Computed values

According to r²SCAN, SrRhV2O8 [P-3m1, No. 164] has an EFG Vzz (Sr) of -10.5 ×10²¹ V/m², a strontium electric field gradient (EFG) asymmetry parameter of 0.00, a Sr NQCC (absolute value) of 77.4 MHz, a highest-frequency Sr NQR line of 12.9 MHz, an EFG Vzz (Rh) of -6.82 ×10²¹ V/m² and a rhodium electric field gradient (EFG) asymmetry parameter of 0.00.
At the r2SCAN+U level, CuV3(PO4)4 [Pm, No. 6] shows a shear modulus G of 46.9 GPa, an elastic modulus (E) of 110 GPa, a Poisson ratio (ν) of 0.18, a crystallographic density Dx of 3.60 g/cm³, an inverse volume compressibility of 56.7 GPa and an AU of 1.0.
At the HSE06 level, tetragonal copper cadmium germanium selenide shows a calculated largest spacing between adjacent energy levels near the Fermi level of 0.856 eV and a calculated E_gap (HOMO-LUMO) of 0.856 eV. Experiment gives it a band gap of 1.29 eV (300 K).
According to PBEsol with spin–orbit coupling, Sc2Ir5P2 [P4/mmm, No. 123] has a λ of 0.24, a share of the total EPC constant due to the three lowest-frequency phonon branches of 14 %, a superconducting critical temperature Tc of 0.00 K, an anisotropic superconducting transition temperature of 0.00 K, an electronic specific heat coefficient γ including electron-phonon enhancement of 9.5 mJ/(K² mol of formula units) and a density of states at the Fermi level for both spins of 0.36 per eV per atom.
At the PBEsol level, La6MoO12 [R-3] (-0.75% biaxial strain in the (10-10) plane) shows a calculated smallest direct gap of 2.459 eV.
At the r2SCAN+rVV10 level, amorphous As34Ga24Se42 (remark: a learned potential made the glass; this method failed its lab check; its conductivities tend to be low) shows an Allen–Feldman thermal conductivity κAF at room temperature of 0.196 W/m·K and a heat diffusivity at room temperature of 0.132 mm²/s.
At the HSE06 level, PbNi2Sn2O7 [I4/mmm, No. 139] (lattice parameters set to BaNi2Sn2O7 values) shows a lowest ω_opt(Γ) (< 0 if imaginary) of -76.67 cm-1.
According to r²SCAN, BaMgF4 [Cmc21] has an avg. Bader vol. (Ba) of 23.2 Å³, an avg. Bader vol. (Mg) of 4.5 Å³ and an avg. Bader vol. (F) of 14.8 Å³.
According to r²SCAN, Sc11Ni4In9 [Cmmm] has a Sc 3d orbital occupancy per atom of 1.9, a band center ε_3d − EF of occupied Sc states of -1.79 eV, a Ni 3d orbital occupancy per atom of 8.9, a band center ε_3d − EF of occupied Ni states of -2.13 eV, an In 5s orbital occupancy per atom of 1.2 and a band center ε_5s − EF of occupied In states of -6.10 eV.
According to PBE0, the (Zn_Al + V_Al) complex in α-alumina [R-3c, No. 167] (remark: Zn_Al–v_Al can rearrange into a lower defect; v_Al can rearrange into a lower defect) has a pair binding energy (Zn_Al^{-1} + V_Al^{0} ⇌ (Zn_Al-V_Al)^{-1}, isolated defects minus complex) of 0.28 eV, a pair binding energy (Zn_Al^{-1} + V_Al^{-1} ⇌ (Zn_Al-V_Al)^{-2}, isolated defects minus complex) of -0.02 eV and a pair binding energy (Zn_Al^{-1} + V_Al^{-2} ⇌ (Zn_Al-V_Al)^{-3}, isolated defects minus complex) of -0.35 eV.
At the r²SCAN level, FeNi3Rh [Cmcm, No. 63] shows a formation energy per atom of -0.01 eV/atom.
According to r2SCAN+U, Ba7CuFe6F34 [C2/m, No. 12] has a F 2p orbital occupancy per atom of 5.7 and a centre of gravity of the occupied F 2p states with respect to the top of the valence band of -2.49 eV.
At the r²SCAN level, a neutral Co vacancy (next to 4 Co, 4 Ir and 4 Ru) in TaRu3IrCo3 [P-4m2] (32-atom cell) shows a mean radial displacement of the defect's first coordination shell (positive outward) of -0.018 Å and a largest displacement of a host atom of 0.093 Å.
At the r2SCAN+U+rVV10 level, TlIn2VCl6 [P21/c] shows an E_above_hull of 89 meV/atom, a crystallographic density Dx of 4.30 g/cm³ and a spin-orbit-corrected formation energy per atom of -1.190 eV/atom.
At the PBEsol level, Cu3Co4Ge2 [P-3m1] shows a magnetic moment of 0.20 μB/atom.
According to r2SCAN+U, Al19CrO30 [P1, No. 1] has a switching energy barrier ΔE (upper limit) of 198 meV/atom, an upper bound on the polar well depth of 52.4 meV/atom, an intrinsic coercive field Ec (upper bound) of 108 MV/cm and an energy of the nonpolar reference structure relative to the polar phase of 52.4 meV/atom.
At the r²SCAN level, Pd3Ag2Ga [Cmmm, No. 65] shows a Ga 4p orbital occupancy per atom of 2.1 and a band center ε_4p − EF of occupied Ga states of -4.06 eV.
According to HSE06, YGeSe [P4/nmm] has a calculated VBM–CBM gap of 0.00 eV.
According to r²SCAN, Rb2Li5B7O14 [Ama2] has a shear modulus G of 30.4 GPa, an elastic modulus (E) of 73.6 GPa, a Poisson ratio (ν) of 0.21, a crystallographic density Dx of 2.75 g/cm³, an inverse volume compressibility of 34.9 GPa and an AU of 4.1.
According to r2SCAN+SOC, Sn_Zn (4-fold site) in La2ScZn3Ga4 [C222, No. 21] (1 of 9 replaced) (remark: doubtful: it includes the strain energy of another functional's geometry) has an energy of substitution of -0.47 eV.
At the PBEsol level, Mg4HgPbSe4Te2 [Cm] (remark: doubtful: two programs disagree under PBEsol) shows a direction-averaged hole mass mh (harmonic mean) of 0.938 mₑ.
According to r²SCAN, Zr6Cu3P8 [P-6m2, No. 187] has a magnetic moment of 0.00 μB/atom.
At the r²SCAN level, a-Ni54Ta40P6 (remark: a learned potential made the glass; some cells are partly ordered; this method failed its lab check) shows a total thermal conductivity at 600 K of 9.25 W/m·K.
At the r2SCAN+D3 level, IrAs3 (iridium triarsenide) [Im-3, No. 204] shows a C33 of 294 GPa, a C44 of 93.5 GPa and a C66 of 93.5 GPa.